Calculated properties

DFT-LDA run on AlB2-type yttrium diboride, Bi replacing Y (BiY), 1 in 8 finished: N(E) within ~0.4 eV of EF = 0.307 states/eV per atom
r2SCAN0 run on calcite-type cadmium(II) carbonate finished: polycrystalline shear modulus G = 38.5 GPa, orientation-averaged Young's modulus = 104 GPa, effective isotropic Poisson ratio = 0.346, C11 = 204 GPa, C12 = 105 GPa, C13 = 85.0 GPa
DFT (r2SCAN) run on full-Heusler Mn2VAl (remark: doubtful) finished: ΔEf = -0.38 eV/atom
DFT (PBEsol) run on CrN2 (P-6m2), (11-20) surface, 9.4 Å film finished: max. atomic spin moment ms = 1.790 μB
DFT (r2SCAN) run on MgAgIn (No. 189) finished: free-carrier plasma frequency = 6.39 eV, r.m.s. Fermi speed = 10.4 ×10⁵ m/s, interconnect figure of merit ρλ = 13.1 ×10⁻¹⁶ Ω m², minimum unscreened plasma frequency = 5.75 eV, ωp,max = 7.51 eV, ρλ product along the best axis = 9.87 ×10⁻¹⁶ Ω m²
DFT (r2SCAN) run on KAu4In2 (No. 140) finished: ΔEf = -0.34 eV/atom
r2SCAN+rVV10 run on Zr2Ta2GaB6 (No. 187), partner: Cu(111) finished: interfacial adhesion work W_adh with Cu(111) at the r²SCAN+rVV10 level = 4.53 J m-2
r2SCAN+U run on Pb2TiVO6(011) (No. 46) finished: γ_surf = 0.58 J m-2
r2SCAN+rVV10 run on t-HfO2(100)/LiAlGe(110) interface finished: W_sep = 1.40 J m-2, d_min (film–substrate) = 1.76 angstrom, interface dipole (ID) = -1.99 eV
DFT (PBEsol) run on Ba2ScO4 (No. 139) (remark: doubtful) finished: phonon-induced electrical resistivity parallel to the basal plane at 300 K = 92.17 micro-ohm cm, phonon-limited resistivity along the c axis at 300 K = 46.92 micro-ohm cm, λ = 0.272, electron mean free path at 300 K = 3.402 nm
DFT (r2SCAN) run on HoCdRhO4 (No. 74) finished: elastic stiffness C11 = 223 GPa, elastic stiffness C12 = 107 GPa, elastic stiffness C13 = 123 GPa, elastic stiffness C22 = 252 GPa, elastic stiffness C23 = 125 GPa, elastic stiffness C33 = 130 GPa
hybrid DFT (HSE06) run on NaYbIrH6 (No. 216) finished: calculated Eg^dir = 1.73 eV, calculated fundamental gap including spin–orbit effects = 1.16 eV, calculated direct gap Eg,dir with spin-orbit coupling included = 1.16 eV
AM05 run on Ru2CoAgAl6 (No. 38), at 5 GPa finished: calculated VBM–CBM gap = 0.00 eV
DFT (r2SCAN) run on RuAsTe (P21/c), at 600 K finished: lattice thermal conductivity κL of an individual 100 nm crystallite along the a axis = 6.8 W m-1 K-1, κL ∥ b (within one 100 nm grain) = 7.5 W m-1 K-1, lattice thermal conductivity κL of an individual 100 nm crystallite along the c axis = 7.5 W m-1 K-1
DFT (r2SCAN) run on BaMgIn2Al (No. 119) finished: energy width ΔE of the hyperbolic window = 0.00 eV, avg. Im ε_inter for λ from 800 to 2500 nm = 25
DFT (r2SCAN) run on HfNb5Pd2 (Immm), +2% biaxial strain in the (100) plane finished: cell volume per atom = 17.7 A^3/atom
DFT (r2SCAN) run on Sc4CoPd3 (No. 123) finished: shear modulus of elasticity = 45.0 GPa, Young's modulus = 119 GPa, Poisson's ratio ν = 0.33, calculated density = 6.68 g/cm^3, bulk modulus B = 115 GPa, AU = 0.07
DFT (r2SCAN) run on BaPt3Al2 (No. 191) finished: shear modulus of elasticity = 61.0 GPa, Young's modulus = 158 GPa, Poisson's ratio ν = 0.29, calculated density = 11.3 g/cm^3, bulk modulus B = 127 GPa, AU = 0.04
r2SCAN+rVV10 run on RbLuMgTe3 (No. 11) finished: mean Rb Bader volume = 29.7 Å3, mean Lu Bader volume = 16.1 Å3, mean Mg Bader volume = 6.9 Å3, mean Te Bader volume = 51.8 Å3
N12 run on AgIn4(001) (No. 87), 4.9 Å film finished: γ_surf = 0.48 J m-2
DFT (r2SCAN) run on Na3CeSc2S6 (No. 12) finished: me* = 0.91 m0
PBEsol+SOC run on CoPb2I6 (No. 12) finished: magnetization M = 0.33 μB per atom
DFT (r2SCAN) run on BiO2 (bismuth tetroxide) (No. 15), +1.5% biaxial strain in the (100) plane finished: cell volume per atom = 14.6 A^3/atom; vs experimental value: unstrained BiO2 (C2/c): volume 13.98 Å³/atom (diffraction)
DFT (r2SCAN) run on Zr5Ir3 (No. 193) finished: B0 = 168 GPa
r2SCAN+rVV10 run on neodymium monoselenide (100)/lanthanum vanadate (010) interface (remark: this method failed a lab check: work of separation) finished: W_sep = 1.10 J m-2
HSE06 + SOC run on Al0.0625In0.9375Sb/Ga0.125In0.875Sb heterojunction (substrate: Ga0.125In0.875Sb(001)) finished: conduction-band offset (second layer minus the first layer) = -0.136 eV, valence-band offset (first layer minus the second layer) = -0.0165 eV, calculated energy gap of the first layer = 0.204 eV, calculated energy gap of the second layer = 0.0514 eV
DFT (r2SCAN) run on NbPt3 (Pmmn), at 600 K finished: force from third-order IFCs as % of that from second-order IFCs at classical thermal displacements = 23, percent 4-phonon contribution to τ⁻¹ of heat-carrying phonons = 13, percentage of lattice thermal conductivity from wave-like tunnelling = 8
DFT (r2SCAN) run on Eu2SnO4 (Pbam) finished: B0 = 122 GPa
DFT (PBEsol) run on Lu2CoCuO6 (No. 148), on the lattice of La2CoCuO6 finished: max. atomic spin moment ms = 0.802 μB
DFT (r2SCAN) run on CuRhO2 (No. 194) finished: phonon free energy Fph(50 K) = 69 meV/atom, phonon free energy Fph(100 K) = 67 meV/atom, phonon free energy Fph(200 K) = 57 meV/atom, phonon free energy Fph(298 K) = 40 meV/atom, phonon free energy Fph(600 K) = -46 meV/atom, phonon free energy Fph(1000 K) = -216 meV/atom
PET-OMat-S (machine-learned potential) run on TaAg (No. 129) finished: cell volume per atom = 18.0 A^3/atom
DFT (r2SCAN) run on KY(TeO3)2 (Pnma) finished: conduction-band Fröhlich electron–phonon coupling constant = 4.76, electron polaron binding energy Ep = 218 meV, polaron-renormalized electron effective mass = 6.3 m0, hole Fröhlich parameter αh = 5.12, binding energy of the hole polaron = 237 meV, averaged LO-phonon energy ELO = 43 meV